Calculated properties

BaPd<sub>2</sub>O<sub>3</sub> in I4<sub>1</sub>/amd
functional: DFT (r2SCAN)
remark: without LO-TO splitting
highest phonon wavenumber at q = 0 (without LO–TO splitting): 656 cm⁻¹

MnPd<sub>2</sub>PtO<sub>6</sub> in Cmmm, ε<sub>biax</sub> = +0.75% in the (001) plane
functional: DFT (PBEsol)
remark: doubtful; without LO-TO splitting
highest phonon wavenumber at q = 0 (without LO–TO splitting): 723 cm⁻¹

Sc2(TeO3)3 in P21/c
functional: DFT (r2SCAN)
remark: without LO-TO splitting
highest phonon wavenumber at q = 0 (without LO–TO splitting): 823 cm⁻¹

CdZn<sub>2</sub>O<sub>3</sub> in P3m1
functional: DFT (r2SCAN)
remark: without LO-TO splitting
highest phonon wavenumber at q = 0 (without LO–TO splitting): 581 cm⁻¹

CsPbSb in P6<sub>3</sub>mc
functional: optPBE-vdW
remark: without LO-TO splitting
highest phonon wavenumber at q = 0 (without LO–TO splitting): 134 cm⁻¹

YTiO<sub>3</sub> in Cc
functional: r2SCAN+U
remark: without LO-TO splitting
highest phonon wavenumber at q = 0 (without LO–TO splitting): 729 cm⁻¹
measured: YTiO3 (Pnma): highest zone-centre phonon 650 cm⁻¹ (single crystal, 80 K, polarized Raman scattering)

Sr<sub>2</sub>Cu<sub>2</sub>S<sub>3</sub> in C2/m
functional: DFT (r2SCAN)
remark: without LO-TO splitting
highest phonon wavenumber at q = 0 (without LO–TO splitting): 309 cm⁻¹

BeCd3S4 in P-43m, +1% biaxial strain in the (001) plane, other dimensions held
functional: DFT (r2SCAN)
remark: without LO-TO splitting
highest phonon wavenumber at q = 0 (without LO–TO splitting): 436 cm⁻¹

Rb<sub>3</sub>Ag<sub>3</sub>P<sub>2</sub> in R-3m
functional: r2SCAN+rVV10
remark: without LO-TO splitting
highest phonon wavenumber at q = 0 (without LO–TO splitting): 313 cm⁻¹

Zn6ZrO8 in Fm-3m
functional: MACE-MPA-0 (machine-learned potential)
remark: without LO-TO splitting
highest phonon wavenumber at q = 0 (without LO–TO splitting): 605 cm⁻¹

Ba<sub>2</sub>C<sub>3</sub> in Pnnm
functional: MACE-MPA-0 (machine-learned potential)
remark: doubtful; without LO-TO splitting
highest phonon wavenumber at q = 0 (without LO–TO splitting): 1703 cm⁻¹

Ga<sub>4</sub>BP<sub>4</sub>Sb in R3m, external pressure of 12 GPa
functional: DFT (PBEsol)
remark: without LO-TO splitting
highest phonon wavenumber at q = 0 (without LO–TO splitting): 589 cm⁻¹